Formula & Symmetry & System & Functional & Remark & Result & observed \\
\hline
Mg3RhIr2In3 & P-62m & - & DFT (r2SCAN) & - & Re εr at 633 nm wavelength -1.6; imaginary permittivity ε″ at 633 nm 15 & - \\
NaCl-type ThGe & - & - & DFT (r2SCAN) & - & density ρ 8.95 g/cc; formation energy with respect to competing phases -153 meV per atom; cohesive energy Ec 5.82 eV/atom; Fermi-level density of states 0.24 per eV per atom & density = 9.15 g/cm³ (NaCl type, pycnometry) \\
δ-WN & - & (10-11) face, outermost layer W, subsurface N & DFT (r2SCAN) & - & electron work function 4.15 eV & WN (phase not stated): work function = 5 eV \\
Y₄Pt₃Ga & No. 25 & (001) plane strained biaxially by -2% & HISS+SOC & - & volume 22.1 Å³ per atom & - \\
CaCu₄Al₈ & No. 139 & - & DFT (r2SCAN) & without LO-TO splitting & top zone-centre optical mode 381 cm-1 & - \\
In₀.₆₂₅Al₀.₀₆₂₅Ga₀.₃₁₂₅As/InAlAs (In fraction 0.5625) heterojunction on a (001) InP substrate & - & - & HSE06 with spin–orbit coupling & - & conduction band lineup (second layer measured from the first layer) 0.444 eV; valence band lineup (first layer measured from the second layer) 0.220 eV; calculated bandgap of the first layer 0.630 eV; calculated bandgap of the second layer 1.29 eV & - \\
Y₆Pt₂Te₃Se & No. 12 & - & r2SCAN+rVV10 & - & plasma frequency 1.92 eV; root mean square (RMS) electron velocity on the Fermi surface 2.76 ×10⁵ m/s; resistivity–mean free path product (ρλ) 40.1 ×10⁻¹⁶ Ω m²; minimum plasma energy ħω_p 1.67 eV; highest plasma frequency ωp in any direction 2.21 eV; electrical resistivity times electron mean free path (ρ·λ) for transport along the best axis 33.7 ×10⁻¹⁶ Ω m² & - \\
Li2P2Se6 & C2/m & - & r2SCAN+rVV10 & - & E_f -0.46 eV/atom & - \\
Fe₇Si₂O₁₂ & No. 15 & - & r2SCAN+U & - & magnetization M 0.95 μB per atom & - \\
Mo₂Al₃ & No. 139 & under 6 GPa pressure & DFT (PBEsol) & - & N(E) within ~0.2 eV of EF 0.540 states/eV per atom & - \\
TlCuPu₂S₄ & No. 63 & - & r2SCAN shifted to the HSE06 gap & - & zero-frequency electronic refractive index 2.76; electronic part of the relative permittivity (εel) 7.60; n at 589 nm 2.92; birefringence in the long-wavelength limit 0.159; birefringence at 589 nm 0.435; direct absorption edge (α = 1 μm⁻¹) 1.56 eV & - \\
rutile ZnF₂ & No. 136 & - & DFT (LDA) & - & aggregate shear modulus 34.7 GPa; polycrystalline Young's modulus E 95.5 GPa; isotropic Poisson ratio ν 0.376; elastic modulus C11 138 GPa; elastic modulus C12 120 GPa; elastic modulus C13 109 GPa & shear modulus = 39.4 GPa, Poisson's ratio = 0.341 (rutile, 298 K, Hill average of single-crystal constants, ultrasonic pulse), C11 = 125.5 GPa, C12 = 91.8 GPa, C13 = 83 GPa \\
Zr₂Co₃Ni₄ & No. 69 & - & r2SCAN with spin–orbit coupling & - & Zr orbital moment for magnetization along the c axis -0.005 Bohr magnetons; Ni orbital moment for magnetization along the c axis 0.011 Bohr magnetons; m_orb(Ni) for M ∥ b 0.010 Bohr magnetons & - \\
RbKS & P4/nmm & - & SevenNet-0+D3(BJ) (machine-learned potential) & without LO-TO splitting & top zone-centre optical mode 181 cm-1 & - \\
Mg₄P₆N₁₂Se & No. 217 & (100) face, outermost layer a half layer of P, subsurface 2 Mg, from the bulk band edges & hybrid DFT (HSE06) & - & surface ionization potential 6.83 eV & - \\
CrRu₂MgZn & No. 59 & (100) plane strained biaxially by +2.25% & DFT (r2SCAN) & - & maximum first-shell Cr–neighbour separation r_max 3.158 Å; strain perpendicular to the (100) plane -1.807 % & - \\
Ta₃Pd₂ & No. 139 & neutral tantalum monovacancy (next to 5 Pd and 9 Ta), 25-atom simulation cell, Pd-rich chemical potentials & DFT (LDA) & doubtful: it includes the strain energy of another functional's geometry & formation energy E_f 3.26 eV & - \\
TaMnPt₆ & No. 123 & - & DFT (r2SCAN) & - & Mn spin moment magnitude (with SOC) 4.25 Bohr magnetons & - \\
BaMgBiF & P4/nmm & holes & r2SCAN with spin–orbit coupling & The undoped crystal's own electrons and holes change the coefficient by 10 μV/K or more up to 10¹⁸ per cm³ at 900 K, and the second set's often at heavier doping and lower temperature too. Those values hang on the gap, and on giving electrons and holes the same relaxation time. r2SCAN usually makes a gap too narrow. HSE06 gives these bands a gap of 0.90 eV & Seebeck coefficient at 900 K and a carrier concentration of 1e+18 cm⁻³ 421 uV/K; Seebeck coefficient at 900 K and a carrier concentration of 1e+19 cm⁻³ 392 uV/K; Seebeck coefficient at 900 K and a carrier concentration of 1e+20 cm⁻³ 208 uV/K; Seebeck coefficient at 900 K and a carrier concentration of 1e+21 cm⁻³ 94 uV/K & - \\
tetragonal YOF & - & electrons as charge carriers & r2SCAN with spin–orbit coupling & - & maximum power factor per unit relaxation time (PF/τ) at 300 K 3.1 ×10¹⁰ W/(m K² s); maximum power factor per unit relaxation time (PF/τ) at 600 K 8.5 ×10¹⁰ W/(m K² s); maximum power factor per unit relaxation time (PF/τ) at 900 K 15 ×10¹⁰ W/(m K² s) & - \\
MnP4O12 & P21/c & - & r2SCAN+U & - & valence band effective density of states Nv at 300 K 2.1e+21 cm^-3; energy separation to the next valence band of the same spin 0.00 eV; separation of the valence-band edges of the two spin channels 0.01 eV & - \\
Sc₄SeS₅ & No. 12 & nitrogen atom occupying a selenium lattice site & hybrid DFT (HSE06) & further charges may be stable & acceptor level (0/1-) above Ev 0.03 eV; acceptor level (0/1-) below Ec 0.96 eV & - \\
Ge7Si9 & Pm & Ge vacancy, site 1a at 0.63 0 0.63 & r2SCAN with HSE06 band edges & - & double acceptor level (1-/2-) above Ev 0.81 eV; double acceptor level (1-/2-) below Ec 0.18 eV & - \\
t-HfO₂ (001) with a β-Ta₂N (10-10) overlayer & - & - & r2SCAN+rVV10 & this method failed a lab check: work of separation & W_sep 3.26 J/m2 & - \\
TiMoRe₂ & No. 139 & - & r2SCAN, for the best-conducting or the mean polarisation & above a zero of ε1 at 0.59 eV that is too damped to count & first plasmon energy Ep (best-conducting or mean polarisation) 12.65 eV & - \\
Ce₃WN₆ & No. 36 & - & DFT (r2SCAN) & - & E_f -1.43 eV/atom & - \\
Ni₃Sn & No. 139 & (110) plane strained biaxially by -3% & hybrid DFT (HSE06) & - & lowest ω_opt(Γ) (< 0 if imaginary) 169.7 cm-1 & - \\
InGa₄P₅ & No. 160 & - & MS2 & - & calculated Eg^dir 1.572 eV & - \\
Ti on BeTe(110) & - & - & r2SCAN with HSE06 band edges & this method failed a lab check: a barrier's change between two contacts on one III–V crystal; this method failed a lab check: a barrier's change between two nitrides or other such compounds on Si or Ge & electron barrier height 1.36 eV; hole barrier height 1.05 eV & - \\
Zr3NbCo8 & R3m & - & DFT (r2SCAN) & - & (ρλ)_max (worst transport axis) 23.5 ×10⁻¹⁶ Ω m²; current spin polarization 20 % & - \\
gamma-ZnCl₂ & - & - & r2SCAN+rVV10 & - & Zn RMS displacement per axis at 298 K 0.148 Å; Cl RMS displacement per axis at 298 K 0.153 Å & - \\
Ca₂PbZrO₆ & No. 146 & - & DFT (r2SCAN) & - & volume 13.7 Å³ per atom & - \\